First-principles data

crystal  space group  case  method  remark  result  expt.
C$_{12}$H$_{10}$N$_{6}$  P$\bar{1}$, triclinic  -  r2SCAN+rVV10  -  effective mass of holes at 3° to the c-axis 4.5 mₑ; m* of holes at 13° from the normal to (100) 42 mₑ  -
PbSb2O6-type CaSb2O6  P-31m  Li on Ca's site  r2SCAN with HSE06 band edges  -  unpaired electron number in the q = +3 state 2; unpaired electron number in the q = 0 state 1; unpaired electron number in the q = -1 state 0.00  -
W  Im$\bar{3}$m, cubic  under uniaxial strain of -1.5% in the [110] direction  TM  -  atomic volume 15.8 A^3/atom  unstrained W (Im-3m): volume = 15.85 Å³/atom (diffraction)
Ca$_{2}$CrO$_{6}$Zr  P2$_{1}$/c, monoclinic  -  r2SCAN+U  -  elastic stiffness constant C$_{46}$ 4.7 GPa  -
MoO$_{4}$Sn  I4$_{1}$md, tetragonal  -  r2SCAN  -  Fermi-level density of states 0.12 per eV per atom  -
LuNiPb  P$\bar{6}$2m, hexagonal  -  r2SCAN  -  absorptive part ε$_{2}$ of the interband dielectric function averaged from 800 to 2500 nm 26  -
BaMn2FeSi2O9  C2  -  r2SCAN+U  -  elastic stiffness constant C$_{11}$ 128 GPa; elastic stiffness constant C$_{12}$ 65.9 GPa; elastic stiffness constant C$_{13}$ 65.4 GPa; elastic stiffness constant C$_{22}$ 243 GPa; elastic stiffness constant C$_{23}$ 90.3 GPa; elastic stiffness constant C$_{33}$ 255 GPa  -
AlSiW  P3$_{2}$12, trigonal  -  r2SCAN  -  density of states at the Fermi level with spin-orbit coupling 0.49 per eV per atom; cohesive energy E$_{c}$ including the spin-orbit interaction 5.51 eV/atom  -
Ba$_{2}$Ga$_{2}$Zn  Immm, orthorhombic  -  r2SCAN  -  Fermi-level density of states 0.57 per eV per atom  -
AsSeCl  P21/m  -  r2SCAN+D3(BJ)  -  lowest optical-branch frequency at the BZ center (negative for an imaginary mode) 16.13 cm-1  -
Ni$_{15}$Sn$_{4}$Zn  P4/mmm, tetragonal  -  r2SCAN  -  ρλ product along the least favorable axis 36.4 ×10⁻¹⁶ Ω m²; current spin polarisation P 22 %  -
SrTiO3  Imma  F on O's site, site 8g at 0.25 0.51 0.25, in the growth that favours it most  r2SCAN with HSE06 band edges  By its imaginary polar vibration the perfect crystal would distort at 0 K, and these numbers are for the undistorted form  defect formation energy of the +1 charge state for E$_{F}$ at the valence band edge -3.24 eV; defect formation energy of the 0 charge state for E$_{F}$ at the valence band edge 0.14 eV  -